r2SCAN gives La2Pd3Ga9 (C2/c) an average Bader volume of La of 21.6 Å^3, an average Bader volume of Pd of 19.9 Å^3 and an average Bader volume of Ga of 16.8 Å^3.
r2SCAN predicts that TaCoGe (Pnma) has a solar-weighted absorptance of an optically thick sample of 45 %, a visible light transmittance of a 10 nm film of 20 %, a hyperbolic bandwidth of 0.00 eV and a ⟨ε_2^inter⟩ (800–2500 nm) of 38.
r2SCAN gives AuCuSiTe3 (Cm) an E_form of -0.05 eV atom⁻¹.
r²SCAN and HSE06 gives CrAl3S6 (R3) a highest polar LO phonon frequency of 453 cm⁻¹.
r²SCAN+rVV10 gives Pn-3m cuprous oxide (110) on a Fm-3m germanium telluride (110) substrate a d_min (film–substrate) of 2.36 Å and an interfacial dipole energy of -0.16 eV.
r2SCAN gives HfNb5 (Cmmm) an interband part of Im ε(ω) at a photon energy of 0.5 eV of 107, an interband part of Im ε(ω) at a photon energy of 0.75 eV of 47, an interband part of Im ε(ω) at a photon energy of 1 eV of 36, an interband part of Im ε(ω) at a photon energy of 1.25 eV of 21, an interband part of Im ε(ω) at a photon energy of 1.5 eV of 16 and an interband part of Im ε(ω) at a photon energy of 2 eV of 14.
r2SCAN gives K2PdS2O8 (P-1) a magnitude of C_Q(S) of 5.13 MHz and a highest nuclear quadrupole resonance frequency of sulfur of 2.77 MHz.
r2SCAN gives Eu-151 Mossbauer data on Ni5Eu (P6/mmm) an isomer shift at Eu nuclei (EuF3 standard) of -2.6 mm/s, a Mössbauer quadrupole coupling of europium of 6.04 mm/s, an electric field gradient V_zz at Eu of 4.81 ×10²¹ V/m² and a (V_xx − V_yy)/V_zz at the Eu site of 0.00.
PBE+D3 gives ErPdBi (F-43m) an incompressibility of 90 GPa.
r²SCAN+rVV10+SOC predicts that MgPb4S3Se2 (I4/mmm) has a calculated smallest valence-to-conduction band gap at the same k-point of 0.709 eV.
HSE06 predicts that the (01-18) surface plane of AlInAs2 (R3m) (InAlAs termination above As, from the bulk band edges) has a CBM depth below vacuum of 3.84 eV.
r2SCAN gives Zn3Cr4Ta2N3 (C2/c) an electric field gradient V_zz at Ta of 3.12 ×10²¹ V/m², a (V_xx − V_yy)/V_zz at the Ta site of 0.59, a magnitude of C_Q(Ta) of 239 MHz and a highest nuclear quadrupole resonance frequency of tantalum of 49.3 MHz.
r2SCAN gives Co5Ni6Pd (Cmmm) a N(E_F) of 0.72 per eV per atom.
HSE06 gives Al4Pt2W2Nb (C222) a calculated VBM–CBM gap of 0.00 eV.
r2SCAN gives the (10-10) surface plane of ZnCuRhMg3Y3 (P-6) (Zn termination above Y and, on the other side, Mg termination above MgCu) a mean surface energy γ of 1.10 J m-2 and an average isotropic surface stress (positive = tensile) of 0.7 N/m.
r2SCAN predicts that LiHf2S3 (Fddd) has a ρ of 7.55 g/cm^3, an energy relative to competing phases of 136 meV/atom, an atomisation energy per atom of 5.44 eV atom⁻¹ and an electronic density of states at the Fermi level N(E_F) of 0.25 per eV per atom.
r²SCAN+rVV10 gives C20H14Cl6Hg3N4 (P-1) a calculated minimum direct band gap with spin-orbit coupling of 1.96 eV.
r²SCAN+rVV10 predicts that F-43m boron nitride (110) on a Fm-3m rhodium(110) substrate (remark: an idealized interface; this method failed its lab check) has an inverse interface capacitance with both electronic and lattice screening of -2.0 m²/F and an excess equivalent oxide thickness Δt_eq with ions relaxed in the field of -0.7 Å.
vdW-DF-C09 predicts that BaCaHf2O6 (Amm2) (remark: doubtful: it includes the strain energy of another functional's geometry) has an E_form of -3.66 eV atom⁻¹.
r2SCAN predicts that IrGaNd2O6 (P21/c) has an E_form of -2.56 eV atom⁻¹.
HSE06 predicts that La7AsCl12 (R-3) has a calculated VBM–CBM gap of 0.00 eV.
PBEsol gives B2PAs (P-4m2) (-2.4% axial strain in the [100] direction) a volume per atom of 12.3 Å³/atom.
In the lab, ErSi (Cmcm) shows a volume of 20.52 Å³/atom (diffraction). rVV10 gives ErSi (Cmcm) a volume per atom of 21.2 Å³/atom.
r²SCAN+rVV10 predicts that NpPb2S4 (Pbam) has a m_e* of 4.90 m_e.
LAK gives SnPb5Se4S2 (P2/m) (remark: doubtful: it includes the strain energy of another functional's geometry) an E_form of -0.64 eV atom⁻¹.
r²SCAN50 predicts that H_i (q = 0) in Zn2CdSSe2 (I-4m2) (calculated in a cell of 30 atoms) (remark: doubtful) has a calculated largest eigenvalue gap in the neighborhood of the Fermi level of 3.068 eV.
r2SCAN gives Al11PtY (C2/m) a volume per atom of 16.9 Å³/atom.
r2SCAN predicts that O'3-NiNaO2 (C2/m) has a transport spin polarization for the optimal current direction of 0.00 %, a largest altermagnetic band splitting of 0.00 eV and a mean altermagnetic spin-splitting energy ⟨ΔE⟩ of 0.000 eV.
r²SCAN+DMFT at 300 K with a fixed double counting, paramagnetic predicts that TaCo3Ru4 (Im-3m) (double counting: fixed, bands: r2scan, kelvin: 300) has an E_g (DMFT, paramagnetic) of 0.0 eV, a maximum persistent local moment μ_loc (one Cartesian component, paramagnetic DMFT) of 0.60 μ_B and a maximum root-mean-square z component of the instantaneous local moment in DMFT of 1.63 μ_B.
r²SCAN+rVV10 gives Laves phase Bi2K an incompressibility of 34 GPa.
r2SCAN predicts that CdNi4Lu (F-43m) has an E_form of -0.34 eV atom⁻¹.
r2SCAN predicts that AuPdY (I4mm) has a ρ of 10.85 g/cm^3, an atomisation energy per atom of 4.77 eV atom⁻¹ and an electronic density of states at the Fermi level N(E_F) of 0.47 per eV per atom.